Mg$_5$MnAu$_6$ in No. 71
functional: r2SCAN meta-GGA
shear modulus G: 35.4 GPa
Young's modulus: 94.5 GPa
Poisson's ratio (μ): 0.34
mass per unit volume: 10.8 g/cm3
bulk modulus under hydrostatic loading: 95.7 GPa
universal elastic anisotropy (A$_U$): 2.3

TiGe$_2$F$_8$ in No. 7
functional: r²SCAN+rVV10
shear modulus G: 15 GPa
Young's modulus: 36 GPa

Li$_2$FeF$_4$ in No. 63
functional: r²SCAN+U
shear modulus G: 40 GPa
Young's modulus: 102 GPa

NaSCN·2H$_2$O in No. 2
functional: r²SCAN+rVV10
shear modulus G: 6.8 GPa
Young's modulus: 18.1 GPa
Poisson's ratio (μ): 0.34
mass per unit volume: 1.59 g/cm3
bulk modulus under hydrostatic loading: 18.6 GPa
universal elastic anisotropy (A$_U$): 0.79

YNi4Sn in F-43m
functional: r2SCAN meta-GGA
shear modulus G: 48.9 GPa
Young's modulus: 132 GPa
Poisson's ratio (μ): 0.35
mass per unit volume: 8.58 g/cm3
bulk modulus under hydrostatic loading: 149 GPa
universal elastic anisotropy (A$_U$): 0.16

Na$_4$CoO$_3$ in No. 9
functional: r²SCAN+rVV10
shear modulus G: 22 GPa
Young's modulus: 57 GPa

SrMg$_2$As$_2$ in No. 164
functional: r2SCAN meta-GGA
shear modulus G: 40 GPa
Young's modulus: 95 GPa

Ru$_3$RhAl$_4$ in No. 139
functional: r2SCAN meta-GGA
shear modulus G: 125 GPa
Young's modulus: 314 GPa
Poisson's ratio (μ): 0.26
mass per unit volume: 8.07 g/cm3
bulk modulus under hydrostatic loading: 220 GPa
universal elastic anisotropy (A$_U$): 0.03

V in Pm-3n
functional: r2SCAN meta-GGA
shear modulus G: 40.1 GPa
Young's modulus: 112 GPa
Poisson's ratio (μ): 0.40
mass per unit volume: 6.26 g/cm3
bulk modulus under hydrostatic loading: 191 GPa
universal elastic anisotropy (A$_U$): 0.09
lab value: V (A2, Im-3m): shear modulus = 46.7 GPa; V (Im-3m): Young's modulus = 127.6 GPa (isotropic); V (bcc, Im-3m): Poisson's ratio = 0.365, density = 6.11 g/cm³, bulk modulus = 157 GPa (298 K)

La$_2$Ni$_4$AsP$_3$ in No. 115
functional: r2SCAN meta-GGA
shear modulus G: 71.7 GPa
Young's modulus: 183 GPa
Poisson's ratio (μ): 0.28
mass per unit volume: 7.15 g/cm3
bulk modulus under hydrostatic loading: 136 GPa
universal elastic anisotropy (A$_U$): 0.28

YAlB4 in Cmmm
functional: r2SCAN meta-GGA
shear modulus G: 159 GPa
Young's modulus: 369 GPa

TiVInC in No. 186
functional: r2SCAN meta-GGA
shear modulus G: 102 GPa
Young's modulus: 247 GPa
Poisson's ratio (μ): 0.21
mass per unit volume: 6.63 g/cm3
bulk modulus under hydrostatic loading: 141 GPa
universal elastic anisotropy (A$_U$): 0.08

La$_6$ZnSn$_2$ in No. 189
functional: r2SCAN meta-GGA
shear modulus G: 22.8 GPa
Young's modulus: 58.5 GPa
Poisson's ratio (μ): 0.28
mass per unit volume: 6.48 g/cm3
bulk modulus under hydrostatic loading: 44.8 GPa
universal elastic anisotropy (A$_U$): 0.10

Sc$_4$BiS$_2$ in No. 194
functional: r²SCAN+rVV10
shear modulus G: 43 GPa
Young's modulus: 111 GPa

SrAu$_2$Ga$_2$Sn in No. 164
functional: r2SCAN meta-GGA
shear modulus G: 16.6 GPa
Young's modulus: 45.6 GPa
Poisson's ratio (μ): 0.37
mass per unit volume: 9.04 g/cm3
bulk modulus under hydrostatic loading: 55.7 GPa
universal elastic anisotropy (A$_U$): 0.61

Sc$_2$OSe$_2$ in No. 12
functional: r²SCAN+rVV10
shear modulus G: 50 GPa
Young's modulus: 124 GPa

Ca$_2$HfTaO$_6$ in No. 14
functional: r2SCAN meta-GGA
shear modulus G: 73 GPa
Young's modulus: 193 GPa

Y$_2$FeIrO$_7$ in No. 74
functional: r²SCAN+U
shear modulus G: 87.7 GPa
Young's modulus: 228 GPa
Poisson's ratio (μ): 0.30
mass per unit volume: 6.84 g/cm3
bulk modulus under hydrostatic loading: 191 GPa
universal elastic anisotropy (A$_U$): 0.14

pseudowollastonite-type SrGeO3 in C2/c
functional: r2SCAN meta-GGA
shear modulus G: 38.2 GPa
Young's modulus: 97.2 GPa
Poisson's ratio (μ): 0.27
mass per unit volume: 4.33 g/cm3
bulk modulus under hydrostatic loading: 68.5 GPa
universal elastic anisotropy (A$_U$): 0.58
lab value: SrGeO3 (Pm-3m): bulk modulus = 203 GPa (powder, synchrotron X-ray diffraction at 22-55 GPa); SrGeO3 (triclinic, P-1): density = 4.47 g/cm³ (direct density measurement)

Co$_2$TiSi in No. 194
functional: r2SCAN meta-GGA
shear modulus G: 105 GPa
Young's modulus: 264 GPa

Mg8Ni2Rh in C2/m
functional: r2SCAN meta-GGA
shear modulus G: 26.3 GPa
Young's modulus: 69.6 GPa
Poisson's ratio (μ): 0.32
mass per unit volume: 3.66 g/cm3
bulk modulus under hydrostatic loading: 65.2 GPa
universal elastic anisotropy (A$_U$): 5.9

Ba$_2$SrSi$_6$ in No. 191
functional: r2SCAN meta-GGA
shear modulus G: 15.4 GPa
Young's modulus: 42.2 GPa
Poisson's ratio (μ): 0.37
mass per unit volume: 4.01 g/cm3
bulk modulus under hydrostatic loading: 54.6 GPa
universal elastic anisotropy (A$_U$): 14

(C$_{10}$H$_6$)(C$_8$H$_4$N$_2$) in No. 2
functional: r²SCAN+rVV10
shear modulus G: 5.5 GPa
Young's modulus: 14.4 GPa
Poisson's ratio (μ): 0.32
mass per unit volume: 1.32 g/cm3
bulk modulus under hydrostatic loading: 10.2 GPa
universal elastic anisotropy (A$_U$): 17

Sc4Pd2CuAu in R-3m
functional: r2SCAN meta-GGA
shear modulus G: 35.0 GPa
Young's modulus: 95.2 GPa
Poisson's ratio (μ): 0.36
mass per unit volume: 7.51 g/cm3
bulk modulus under hydrostatic loading: 113 GPa
universal elastic anisotropy (A$_U$): 0.15

Nd3UO6Cl3 in P63/m
functional: r2SCAN meta-GGA
shear modulus G: 45.7 GPa
Young's modulus: 117 GPa
Poisson's ratio (μ): 0.29
mass per unit volume: 6.81 g/cm3
bulk modulus under hydrostatic loading: 90.2 GPa
universal elastic anisotropy (A$_U$): 0.27

ZrF$_4$ in No. 14
functional: r2SCAN meta-GGA
shear modulus G: 42.4 GPa
Young's modulus: 112 GPa
Poisson's ratio (μ): 0.32
mass per unit volume: 4.62 g/cm3
bulk modulus under hydrostatic loading: 96.6 GPa
universal elastic anisotropy (A$_U$): 2.4
lab value: ZrF4 (C2/c): density = 4.66 g/cm³ (X-ray)

MgRhSn$_2$ in No. 63
functional: r2SCAN meta-GGA
shear modulus G: 40.4 GPa
Young's modulus: 106 GPa
Poisson's ratio (μ): 0.31
mass per unit volume: 7.44 g/cm3
bulk modulus under hydrostatic loading: 94.0 GPa
universal elastic anisotropy (A$_U$): 0.69

Ca$_2$Cu$_3$ZnSi$_4$ in No. 115
functional: r2SCAN meta-GGA
shear modulus G: 48.9 GPa
Young's modulus: 125 GPa
Poisson's ratio (μ): 0.28
mass per unit volume: 4.58 g/cm3
bulk modulus under hydrostatic loading: 93.3 GPa
universal elastic anisotropy (A$_U$): 0.33

Mn$_2$FeGa in No. 44
functional: r2SCAN meta-GGA
shear modulus G: 70 GPa

La4As2PSe in P2/m
functional: r²SCAN+rVV10
shear modulus G: 44.8 GPa
Young's modulus: 112 GPa
Poisson's ratio (μ): 0.25
mass per unit volume: 5.91 g/cm3
bulk modulus under hydrostatic loading: 75.2 GPa
universal elastic anisotropy (A$_U$): 1.0

CaAgZnSi2 in I-4m2
functional: r2SCAN meta-GGA
shear modulus G: 50.5 GPa
Young's modulus: 126 GPa
Poisson's ratio (μ): 0.24
mass per unit volume: 4.86 g/cm3
bulk modulus under hydrostatic loading: 81.4 GPa
universal elastic anisotropy (A$_U$): 0.26

zinc blende GeC in No. 216
functional: r2SCAN meta-GGA
shear modulus G: 162 GPa
Young's modulus: 378 GPa